TiPtCu (space group I4mm) | r²SCAN | NN Ti–Pt separation 2.65 Å | NN Pt–Cu separation 2.66 Å
β-arsenic telluride | r2SCAN+rVV10 | calculated direct band gap with SOC 0.24 eV [lab value: As2Te3 (monoclinic, C2/m): band gap 1.0 eV (0 K)]
ordered Sr0.5Ca0.5Pt5 (space group Pmmm) | r²SCAN | 11 component of the elastic stiffness tensor in Voigt notation 378 GPa | 12 component of the elastic stiffness tensor in Voigt notation 131 GPa | 13 component of the elastic stiffness tensor in Voigt notation 128 GPa | 22 component of the elastic stiffness tensor in Voigt notation 257 GPa | 23 component of the elastic stiffness tensor in Voigt notation 120 GPa | 33 component of the elastic stiffness tensor in Voigt notation 258 GPa
rhombohedral GeSb2Te4(0001)/cubic AlP(110) interface | r2SCAN+rVV10 | work of separation 0.34 J m-2 | d_min (film–substrate) 2.90 Å | interfacial dipole energy -0.55 eV
ordered Sr0.5Ca0.5S (space group R-3m), n-type conduction | r2SCAN + SOC | thermopower S with 1e+18 carriers/cm³ at 300 K -499 μV K⁻¹ | thermopower S with 1e+19 carriers/cm³ at 300 K -303 μV K⁻¹ | thermopower S with 1e+20 carriers/cm³ at 300 K -127 μV K⁻¹ | thermopower S with 1e+21 carriers/cm³ at 300 K -32 μV K⁻¹
Sr2AgSn8 (space group P4/mmm), 119Sn nuclear gamma resonance (NGR) spectrum | r²SCAN | average isomer shift relative to CaSnO3 or SnO2 2.65 mm/s
ScPtCu2 (space group Pmmn) | r²SCAN | electrical resistivity at 300 K 16.1 μΩ cm
C3H14FGe2InN2O7 (space group P-1) | r2SCAN+rVV10 | 24 component of the elastic stiffness tensor in Voigt notation -7.8 GPa | 25 component of the elastic stiffness tensor in Voigt notation -2.1 GPa | 26 component of the elastic stiffness tensor in Voigt notation 1.3 GPa | 34 component of the elastic stiffness tensor in Voigt notation -0.8 GPa | 35 component of the elastic stiffness tensor in Voigt notation 3.9 GPa | 36 component of the elastic stiffness tensor in Voigt notation -3.4 GPa
LaMoN3 (space group Pna21) | HSE06 | calculated E_gap 1.73 eV
Sr2CaN (space group Immm) | r2SCAN+rVV10 (remark: metallic, and in good metals electrons carry most of the heat) | bulk modulus divided by modulus of rigidity 1.50 | speed of sound (longitudinal) 4.00 km s⁻¹ | transverse sound velocity 2.38 km s⁻¹ | average speed of sound 2.63 km s⁻¹ | Debye temperature 246 K | κ_min 0.48 W/mK
RbSnICl2 (space group P21/m) | r2SCAN+rVV10 | average volume per atom 34.8 Å^3/atom
Pb2HgO2Cl2(010) (space group C2/m), 3.9 Å film | r²SCAN | surface electron affinity (EA) 3.00 eV
Ni5PdAl6 (space group Cmmm) | r²SCAN | average Bader charge of Ni -1.76 e | average Bader charge of Pd -2.25 e | average Bader charge of Al 1.84 e
C13H4BF10NO2S (space group P-1) | r2SCAN+rVV10 | N quadrupolar coupling constant CQ (absolute value) 2.76 MHz | highest ν_NQR(N) 2.71 MHz | principal EFG component Vzz at the S site 5.88 ×10²¹ V/m² | S quadrupolar asymmetry parameter ηQ 0.32 | S quadrupolar coupling constant CQ (absolute value) 9.87 MHz | highest ν_NQR(S) 5.02 MHz
CeIr3Si2 (space group P6/mmm) | r²SCAN | Ce 5d projected DOS at the Fermi level (states/eV per Ce atom) 0.23 | Ce 4f projected DOS at the Fermi level (states/eV per Ce atom) 2.02 | Ir 5d projected DOS at the Fermi level (states/eV per Ir atom) 0.25 | Si 3p projected DOS at the Fermi level (states/eV per Si atom) 0.17
melilite-type Nd2Be2SiO7 | HSE06 (remark: 4f levels left out) | calculated lowest direct bandgap 6.70 eV
Tl9SmTe6 (space group I4/m) | r2SCAN+rVV10 | VB1–VB2 splitting 0.60 eV
LiCuRuF6 (space group Pc) | r²SCAN | site-resolved magnetic moment (Cu) 0.65 Bohr magnetons | site-resolved magnetic moment (Ru) 0.75 Bohr magnetons
CdZn2Te3 (space group Cc) | r²SCAN | theoretical density 5.66 g/cm³ | energy above the lowest-energy combination of other phases 6 meV per atom | cohesive energy 2.37 eV atom⁻¹
CaCo2Si2 (space group I4/mmm), -1.2% biaxial strain in the (001) plane | r²SCAN | lowest optical-branch frequency at the BZ center (negative for an imaginary mode) 220.8 1/cm
Sc4RhCu2Ag (space group R-3m) | r²SCAN | 11 component of the elastic stiffness tensor in Voigt notation 158 GPa | 12 component of the elastic stiffness tensor in Voigt notation 81.0 GPa | 13 component of the elastic stiffness tensor in Voigt notation 74.8 GPa | 33 component of the elastic stiffness tensor in Voigt notation 164 GPa | 44 component of the elastic stiffness tensor in Voigt notation 33.4 GPa | 14 component of the elastic stiffness tensor in Voigt notation -5.2 GPa
Ca2AuSb (space group Fm-3m), O_{Sb}, in the growth that favours it most | r2SCAN+rVV10 with HSE06 band edges | charge-state +1 formation energy (EF at the VB maximum) 3.00 eV | charge-state 0 formation energy (EF at the VB maximum) 2.67 eV | charge-state -1 formation energy (EF at the VB maximum) 2.67 eV
Cs2Np2ZrSe6 (space group C2/m) | r2SCAN+rVV10 | magnetic moment 0.73 μB per atom
bromoform (CHBr3) (space group P63) | r2SCAN+D3(BJ) | a-axis lattice constant 6.292 Å | unit-cell parameter c 6.950 Å | theoretical density 3.523 g/cm³ | mean NN distance 1.594 Å
La2Pd3PtAl2 (space group P3m1) | r²SCAN | DOS at EF with SOC 0.49 per eV per atom
SnTc2F8 (space group C2/m) | r2SCAN+rVV10 | magnetic moment 0.00 μB per atom
Ag6Ga (space group R-3) | r²SCAN | real permittivity ε′ at 633 nm -19 | ε2 at 633 nm 5.7
Sr3Te4O11 (space group P-1) | r²SCAN | average volume per atom 16.8 Å^3/atom [lab value: Sr3Te4O11 (P1): volume 16.54 Å³/atom (diffraction)]
tialite (aluminum titanate), +1% uniaxial strain along [001] | r²SCAN | longest O bond length in the first coordination shell 2.158 Å | avg. transverse strain εT -0.243 %
TiV6Mo3 (space group P21/m) | r²SCAN | bulk modulus B0 178 GPa
half-Heusler ScNiSb (space group F-43m) | r²SCAN | high-frequency dielectric constant 16.6 | lattice contribution to the static dielectric constant 4.09 | index of refraction (n) 4.07 | birefringence Δn 0.000 | sub-bandgap reflectance 0.367 | high-frequency polarizability α∞ 11.2 Å³ per formula unit
V2In2N (space group R-3m) | PBEsol (remark: doubtful: the cell may not be fully relaxed) | lowest optical-branch frequency at the BZ center (negative for an imaginary mode) 54.94 1/cm